At the DFT (LDA) level, CdAgCl3 (space group P-31m) shows a formation energy of -0.9 eV atom⁻¹.

According to r2SCAN+rVV10, Ti3Se3S (space group P63/m) has a formation energy of -1.5 eV atom⁻¹.

At the DFT (r2SCAN) level, monoclinic NiP2 shows a formation energy of -0.4 eV atom⁻¹. Experiment gives NiP2 (C2/c) a formation enthalpy of -129.3 kJ/mol (298 K, relative to white phosphorus).

At the DFT (LDA) level, SrPdGa2 (space group R-3m) (remark: doubtful: it includes the strain energy of another functional's geometry) shows a formation energy of -0.6 eV atom⁻¹.

According to DFT (r2SCAN), ZrCoAl (space group Pnma) has a formation energy of -0.5 eV atom⁻¹.

At the r2SCAN+D3(BJ) level, Pt3TeS3Se2 (space group P3m1) shows a formation energy of -0.4 eV atom⁻¹.

At the DFT (r2SCAN) level, NdCo9Ga4 (space group I4/mcm) shows a formation energy of -0.2 eV atom⁻¹.

At the r2SCAN+U level, AuHfTiO5 (space group P-1) shows a formation energy of -2.7 eV atom⁻¹.

At the r2SCAN+rVV10 level, Ca3InP (space group C2/m) shows a formation energy of -0.8 eV atom⁻¹.

According to DFT (r2SCAN), FeGeSe (space group P21/c) has a formation energy of -0.1 eV atom⁻¹.

According to DFT (r2SCAN), LiBi(BO3)2 (space group R-3) has a formation energy of -2.0 eV atom⁻¹.

According to DFT (r2SCAN), CaMgZnAl (space group F-43m) has a formation energy of -0.1 eV atom⁻¹.

According to DFT (r2SCAN), FeCo2Pt6Ni3 (space group C2/m) has a formation energy of -0.2 eV atom⁻¹.

At the DFT (r2SCAN) level, Ba6Re2ON6 (space group R-3) shows a formation energy of -1.1 eV atom⁻¹.

At the r2SCAN+U level, KCoF4 (space group Cmcm) shows a formation energy of -2.5 eV atom⁻¹.

According to r2SCAN+rVV10, Pb3CdSnS5 (space group R3m) has a formation energy of -0.7 eV atom⁻¹.

According to DFT-PBEsol, Zr4MoGe3 (space group I4/mcm) has a formation energy of -0.8 eV atom⁻¹.

According to r2SCAN+rVV10, AgBi3 (space group P21/m) has a formation energy of 0.0 eV atom⁻¹.

According to DFT (r2SCAN), CuNi8F24 (space group P1) has a formation energy of -2.0 eV atom⁻¹.

At the DFT (r2SCAN) level, Na2OsO5(O2) (space group P21) shows a formation energy of -1.1 eV atom⁻¹.

According to DFT-PBEsol, Y3TaS7 (space group Cmcm) has a formation energy of -1.7 eV atom⁻¹.

At the DFT (r2SCAN) level, ScNiIn2 (space group Cmcm) shows a formation energy of -0.4 eV atom⁻¹.

At the r2SCAN+D3 level, stibnite Sb2S3 (space group Pnma) shows a formation energy of -0.3 eV atom⁻¹. Measurements on Sb2S3 (Pnma) find a formation enthalpy of -151.7 kJ/mol, or -0.3145 eV/atom (298 K, EMF of concentration cells).

At the DFT (r2SCAN) level, MnPt (space group P4/mmm) shows a formation energy of -0.8 eV atom⁻¹.

At the DFT (r2SCAN) level, Y6Sc2Mg (space group P42/mnm) shows a formation energy of 0.0 eV atom⁻¹.

According to TM, ScTiSnN (space group P-6m2) (remark: doubtful: it includes the strain energy of another functional's geometry) has a formation energy of -1.3 eV atom⁻¹.

According to AM05, Pd2AgCu2In (space group P-6m2) (remark: doubtful: it includes the strain energy of another functional's geometry) has a formation energy of -0.1 eV atom⁻¹.

According to LAK, MgAgZn (space group P-6m2) has a formation energy of 0.0 eV atom⁻¹.

According to DFT (r2SCAN), VRh4Zn2Ga (space group P4/mmm) has a formation energy of -0.6 eV atom⁻¹.

At the DFT-PBEsol level, Cd4ZnS3Se2 (space group Imm2) shows a formation energy of -0.6 eV atom⁻¹.

According to r2SCAN+rVV10, RbCrSe2 (space group R3m) has a formation energy of -1.1 eV atom⁻¹.

At the PBE+D3 level, rock salt LaSe shows a formation energy of -2.0 eV atom⁻¹. Experiment gives LaSe (Fm-3m) a formation enthalpy of -398.5 kJ/mol (298.15 K, derived from measured atomisation enthalpy, Knudsen effusion mass spectrometry).